NaNCO [R3m], +2.4% biaxial strain in the (0001) plane, other dimensions held
functional: HSEsol
theoretical min. direct gap: 6.015 eV

B1 cadmium sulphide
functional: PBE+SOC
theoretical min. direct gap: 1.884 eV
measured: CdS (P63mc): band gap 2.42 eV

Sn3SiGeC3(11-20) [R3m], film thickness 3.6 Å
functional: DFT-HSE06
theoretical min. direct gap: 0.516 eV

CuI, sheet, two layers, parallel, I over Cu
functional: r2SCAN+D3(BJ)
theoretical min. direct gap: 2.334 eV

anticotunnite sodium sulphide
functional: DFT-PBEsol
theoretical min. direct gap: 2.143 eV

NaCl-type calcium sulphide, under uniaxial strain of +1% in the [001] direction
functional: PBE0@PBE
theoretical min. direct gap: 5.109 eV
measured: unstrained CaS (Fm-3m): smallest direct gap 5.3 eV

zinc-blende aluminum antimonide, under uniaxial strain of +1.5% in the [111] direction
functional: HSE06@PBE
theoretical min. direct gap: 2.109 eV
measured: unstrained AlSb (F-43m): smallest direct gap 2.32 eV

wurtzite silicon carbide
functional: GW (G₀W₀@PBE)
theoretical min. direct gap: 4.989 eV
measured: SiC (3C, F-43m): smallest direct gap 6.0 eV (298 K)